Calculated properties

Task: estimate the DFT (r2SCAN) result for V2WPt5 (Pbam).
Answer: computed band-gap energy 0.00 eV

Task: estimate the hybrid DFT (HSE06) result for the (0 1 0) facet of Pt2B (Pnnm) (13.9 Å film).
Answer: computed band-gap energy 0.00 eV

Q: What does DFT (r2SCAN) give for Sm3Tl5 (Cmcm) (remark: 4f levels left out)?
A: The computed band-gap energy is 0.00 eV.

Task: estimate the hybrid DFT (HSE06) result for a (10-10) film of Hf6Sb2As (about 13 Å thick (on the ordered crystal's own axes), with Zr for the outermost Hf).
Answer: computed band-gap energy 0.00 eV

Task: estimate the DFT (r2SCAN) result for Ta2NiPt (P4mm).
Answer: computed band-gap energy 0.00 eV

Q: What does hybrid DFT (HSE06) give for Rb2Bi2PaS6 (C2/m)?
A: The computed band-gap energy is 2.05 eV.

Q: What does r²SCAN+rVV10 give for Rb2ScPuTe4 (P2/m)?
A: The computed band-gap energy is 0.70 eV.

Task: estimate the TM result for AgAuPdSn (P3m1).
Answer: computed band-gap energy 0.00 eV

Task: estimate the DFT (r2SCAN) result for Sc3Pt2Ag3 (P-62m).
Answer: computed band-gap energy 0.00 eV

Task: estimate the hybrid DFT (HSE06) result for Ba3PdO4 (Pmmm).
Answer: computed band-gap energy 1.70 eV

Q: What does HISS give for the (10-10) surface of ScS (P63/mmc) (12.3 Å film)?
A: The computed band-gap energy is 0.00 eV.
Experiment gives bulk ScS (Fm-3m) a band gap of 0 eV (metallic, no gap).

Q: What does mBJ give for Sr2NiWO6 (I4/m) (-1% uniaxial strain along [001])?
A: The computed band-gap energy is 3.15 eV.
As measured, unstrained Sr2NiWO6 (I4/m) has a band gap of 3.3 eV (powder, UV-vis diffuse reflectance).

Q: What does DFT (r2SCAN) give for MnSc2ZrS6 (R3)?
A: The computed band-gap energy is 1.46 eV.

Task: estimate the DFT (LDA) result for Ga2SbPAs2 (Imm2) (on the lattice of Ga2AlPAs2).
Answer: computed band-gap energy 0.00 eV

Task: estimate the r²SCAN+rVV10 result for Ba(C2H2O4)(C2O4)·2H2O (C2/c).
Answer: computed band-gap energy 3.75 eV

Task: estimate the hybrid DFT (HSE06) result for CsLiSrCl4 (P21/m).
Answer: computed band-gap energy 6.50 eV

Q: What does GW (G₀W₀@r²SCAN) give for Ag5(PO4)Te (P4/nmm)?
A: The computed band-gap energy is 1.56 eV.

Task: estimate the r²SCAN+U result for Mn2VO5 (C2/c).
Answer: computed band-gap energy 0.85 eV

Task: estimate the hybrid DFT (HSE06) result for IrPtAg (P4/nmm).
Answer: computed band-gap energy 0.00 eV

Task: estimate the hybrid DFT (HSE06) result for CuBSTe (I212121).
Answer: computed band-gap energy 1.66 eV

Task: estimate the N12-SX result for the (11-20) facet of Sn3SeTe2 (P-3m1) (4.4 Å film).
Answer: computed band-gap energy 1.54 eV

Task: estimate the DFT-PBEsol result for Ti3HfCN3 (P4/mmm) (+3% uniaxial strain along [110]).
Answer: computed band-gap energy 0.00 eV

Task: estimate the hybrid DFT (HSE06) result for zirconium dibromide (P-1).
Answer: computed band-gap energy 1.05 eV

Task: estimate the hybrid DFT (HSE06) result for Cs2Ce2HfSe6 (C2/m).
Answer: computed band-gap energy 2.65 eV